Calculated properties

With HSE06 hybrid DFT, we obtain for ZnMg5N4 (Pmmn, no. 59) a calculated smallest direct gap of 2.13 eV and a calculated fundamental gap including spin–orbit effects of 2.05 eV.
With HSE06 hybrid DFT, we obtain for SrTl2F8 (C2/m, no. 12) a calculated smallest direct gap of 4.35 eV, a calculated fundamental gap including spin–orbit effects of 4.27 eV and a calculated SOC-corrected minimum direct gap of 4.36 eV.
With HSE06 hybrid DFT, we obtain for AlN a calculated smallest direct gap of 5.62 eV. Measurements on it find a band gap of 6.2 eV (2H, direct).
Calculations on demicheleite-(Br) (BiSBr) (Pnma, no. 62) with HSE06 hybrid DFT yield a calculated smallest direct gap of 2.82 eV, a calculated fundamental gap including spin–orbit effects of 2.05 eV and a calculated SOC-corrected minimum direct gap of 2.11 eV. Experimentally, it has an optical gap of 1.96 eV (optical absorption). Experimentally, BiSBr (Pnma) has a smallest direct gap of 2.25 eV (nanostructure, optical absorption).
Calculations on Co2PuBr8 (C2/m) with HSE06 hybrid DFT yield a calculated smallest direct gap of 1.17 eV.
Calculations on ThBa3Se7 (Imm2, no. 44) (geometry optimized at the r²SCAN+rVV10 level) with CAM-B3LYP yield a calculated smallest direct gap of 4.55 eV.
With HSE06 hybrid DFT, we obtain for HfYSbO6 (P-31c, no. 163) a calculated smallest direct gap of 5.49 eV, a calculated fundamental gap including spin–orbit effects of 5.49 eV and a calculated SOC-corrected minimum direct gap of 5.49 eV.
With HSE06 hybrid DFT, we obtain for Cs2YCuBr6 (Fm-3m) a calculated smallest direct gap of 4.34 eV and a calculated fundamental gap including spin–orbit effects of 4.12 eV.
With r2SCAN+rVV10, we obtain for CH4Co2O7P2 (C2/c, no. 15) a calculated smallest direct gap of 1.55 eV.
With HSE06+D3, we obtain for As2Se3 (P2_1/c, no. 14) a calculated smallest direct gap of 1.92 eV, a calculated fundamental gap including spin–orbit effects of 1.68 eV, a mass density of 5.42 g/cm^3 and an energy above the convex hull of competing phases of -35 meV atom⁻¹. Measurements on it find a band gap of 1.85 eV and a density of 4.85 g/cm³ (monoclinic, single crystal, 293 K). Measurements on As2Se3 (phase not stated) find a smallest direct gap of 2.2 eV (single crystal, optical absorption and photoconduction).
Calculations on NbTlTeO6 (Ima2, no. 46) with HSE06 hybrid DFT yield a calculated smallest direct gap of 4.40 eV, a calculated fundamental gap including spin–orbit effects of 4.14 eV and a calculated SOC-corrected minimum direct gap of 4.40 eV.
With r2SCAN meta-GGA, we obtain for Ca2Ge3O8 (C2/m, no. 12) a calculated smallest direct gap of 4.23 eV.